## NiS$_{2}$ (R$\bar{3}$m, #166)
r²SCAN+rVV10 results
energy above hull (E$_{hull}$): 122 meV/atom
atomisation energy per atom: 4.03 eV per atom
D(E$_{F}$): 0.23 per eV per atom
Sommerfeld parameter γ from the bare DOS at E$_{F}$: 1.65 mJ/(mol K²)
crystal density: 4.05 g cm⁻³
expt.: NiS2 (vaesite, pyrite type, Pa-3): density 4.45 g/cm³ (X-ray density from cell)

## LaY2Mg5 (I4/mmm)
r2SCAN meta-GGA results
energy above hull (E$_{hull}$): 18 meV/atom
atomisation energy per atom: 2.70 eV per atom
D(E$_{F}$): 0.66 per eV per atom
Sommerfeld parameter γ from the bare DOS at E$_{F}$: 12.48 mJ/(mol K²)
crystal density: 3.34 g cm⁻³

## ZrPdPtAu (I$\bar{4}$m2, #119)
r2SCAN meta-GGA results
energy above hull (E$_{hull}$): 9 meV/atom
atomisation energy per atom: 5.56 eV per atom
D(E$_{F}$): 0.32 per eV per atom
Sommerfeld parameter γ from the bare DOS at E$_{F}$: 2.96 mJ/(mol K²)
crystal density: 14.57 g cm⁻³
formation energy per atom including spin-orbit coupling: -0.840 eV per atom

## TiPdS2 (P-6m2)
PBEsol+DMFT results
Sommerfeld coefficient: 11.396 mJ/(mol K²)

## Ba$_{2}$Sr$_{6}$Au (Fm$\bar{3}$m, #225)
r2SCAN meta-GGA results
energy above hull (E$_{hull}$): 0.0 meV/atom
atomisation energy per atom: 2.24 eV per atom
D(E$_{F}$): 1.12 per eV per atom
Sommerfeld parameter γ from the bare DOS at E$_{F}$: 23.76 mJ/(mol K²)
crystal density: 3.39 g cm⁻³
formation energy per atom including spin-orbit coupling: -0.212 eV per atom

## V$_{2}$C (Pbcn, #60)
r2SCAN meta-GGA results
vibrational entropy at 50 K: 1.2 J/(mol K)
vibrational entropy at 100 K: 8.4 J/(mol K)
vibrational entropy at 200 K: 30.0 J/(mol K)
vibrational entropy at 298 K: 49.5 J/(mol K)
vibrational entropy at 600 K: 93.3 J/(mol K)
vibrational entropy at 1000 K: 129.3 J/(mol K)
expt.: V2C (phase not stated): standard entropy 51 J/(mol K) (298 K)

## MoRu4Al3 (P4/mmm)
PBEsol+DMFT results
Sommerfeld coefficient: 7.168 mJ/(mol K²)

## Ba$_{2}$Zn$_{2}$F$_{9}$ (Pnma, #62)
r2SCAN meta-GGA results
energy above hull (E$_{hull}$): 0.0 meV/atom
atomisation energy per atom: 4.32 eV per atom
D(E$_{F}$): 0.28 per eV per atom
Sommerfeld parameter γ from the bare DOS at E$_{F}$: 8.6 mJ/(mol K²)
crystal density: 5.20 g cm⁻³

## La2SnSe (I41/amd)
r²SCAN+rVV10 results
energy above hull (E$_{hull}$): 11 meV/atom
atomisation energy per atom: 5.26 eV per atom
D(E$_{F}$): 0.22 per eV per atom
Sommerfeld parameter γ from the bare DOS at E$_{F}$: 2.08 mJ/(mol K²)
crystal density: 6.18 g cm⁻³
formation energy per atom including spin-orbit coupling: -1.612 eV per atom

## Nb$_{2}$SnC MAX phase (P6$_{3}$/mmc, #194)
r2SCAN meta-GGA results
equilibrium volume at 300 K: 16.05 Å³/atom
density at 300 K: 8.19 g cm⁻³
bulk modulus without zero-point or thermal effects: 168 GPa
bulk modulus of elasticity at 0 K: 166 GPa
bulk modulus of elasticity at 300 K: 162 GPa
heat capacity C$_{p}$ at 300 K: 87.2 J/(mol K)
expt.: density 8.4 g/cm³ (theoretical density from lattice parameters), bulk modulus 180 GPa (211 MAX phase, hexagonal, powder, 300 K, high-pressure synchrotron XRD in DAC)

## W$_{2}$Cr (Cmcm, #63)
PBEsol+DMFT at 600 K with a fixed double counting results
magnetic-ion PDOS normalized to the total DOS at the poorer DMFT gap edge (0 when the gap is absent or determined by a wide band): 0.00 %
electronic heat capacity coefficient by DMFT: 4.17 mJ/(mol K²)

## LaCo$_{5}$P$_{2}$ (Immm, #71)
r2SCAN meta-GGA results
energy above hull (E$_{hull}$): 186 meV/atom
atomisation energy per atom: 4.74 eV per atom
D(E$_{F}$): 0.67 per eV per atom
Sommerfeld parameter γ from the bare DOS at E$_{F}$: 12.72 mJ/(mol K²)
crystal density: 7.84 g cm⁻³